Sr5TeS3Se (Cm)
functional: DFT-r2SCAN
ε<sub>∞</sub> (isotropic average): 4.618
static refractive index n(0) averaged over directions: 2.149

K<sub>3</sub>RbBeAs<sub>2</sub> (No. 160)
functional: DFT-PBEsol
remark: doubtful
ε<sub>∞</sub> (isotropic average): 4.746
static refractive index n(0) averaged over directions: 2.179

SnC (P3m1)
functional: r2SCAN+D3(BJ)-ATM
remark: doubtful
ε<sub>∞</sub> (isotropic average): 9.360
static refractive index n(0) averaged over directions: 3.059

chalcopyrite MgSiP2 (I-42d), +1.5% shear strain between [100] and [001]
functional: DFT-PBEsol
remark: doubtful
ε<sub>∞</sub> (isotropic average): 8.895
static refractive index n(0) averaged over directions: 2.982
measured: unstrained MgSiP2 (I-42d): electronic permittivity = 7.622 (single crystal, along c, ellipsometry)